Task: estimate the DFT (PBEsol) result for TaIrCu2 (P4/mmm).
Answer: cell volume per atom 14 A^3/atom

Q: What does DFT (r2SCAN) give for a ReSiB2P3(11-21) slab (P63mc) (remark: may be polar)?
A: The specific surface energy is 2.2 J/m2.

Task: estimate the r2SCAN+rVV10 result for RuPo2 (Pbcn).
Answer: magnetic moment per atom 0.0 μB per atom

Q: What does PBE+D3 give for ordered Mg0.5Zn0.5O (R3m) (+0.75% equibiaxial strain in (0001))?
A: The computed energy band gap is 1.6 eV.
When Mg0.5Zn0.5O (alloy) is measured, the band gap is 4.5 eV (film, metastable solid solution).

Task: estimate the DFT (PBE) result for Rh3Li (Imm2).
Answer: density 9.67 g/cm3, E_compound − E_competing phases -43 meV atom⁻¹, crystal binding energy relative to isolated atoms 4.83 eV/atom and total density of states (TDOS) at EF 0.90 per eV per atom

Q: What does r2SCAN+rVV10 give for Pd3KH (Pm-3m)?
A: The cell volume per atom is 14 A^3/atom.

Q: What does PET-OMAD-S (machine-learned potential) give for Sc3InC (Pm-3m) (on the lattice of Ti3InC)?
A: The B0 is 212 GPa.

Task: estimate the DFT (r2SCAN) result for CoMgNaH6 (F-43m).
Answer: density 2.26 g/cm3, E_compound − E_competing phases 156 meV atom⁻¹ and crystal binding energy relative to isolated atoms 2.53 eV/atom

Task: estimate the GW (G₀W₀@PBE) result for lithium arsenide (P63/mmc) (+3% uniaxial strain parallel to [0001]).
Answer: computed energy band gap 1.3 eV

Q: What does r2SCAN, averaged at 300 K give for BaZnO2 (P3121)?
A: The ⟨mh*⟩ is 4.01 m₀.

Task: estimate the DFT (r2SCAN) result for mercury(II) molybdate (C2/c).
Answer: cell volume per atom 14 A^3/atom
Measurements on it find a volume of 13.58 Å³/atom (diffraction).

Q: What does DFT (r2SCAN) give for NiYCa2 (Cmcm)?
A: The density is 3.04 g/cm3, the E_compound − E_competing phases is 20 meV atom⁻¹, the crystal binding energy relative to isolated atoms is 3.40 eV/atom and the total density of states (TDOS) at EF is 0.77 per eV per atom.

Task: estimate the DFT (PBE) result for WRbF7 (R3).
Answer: density 4.28 g/cm3, E_compound − E_competing phases -84 meV atom⁻¹ and crystal binding energy relative to isolated atoms 4.71 eV/atom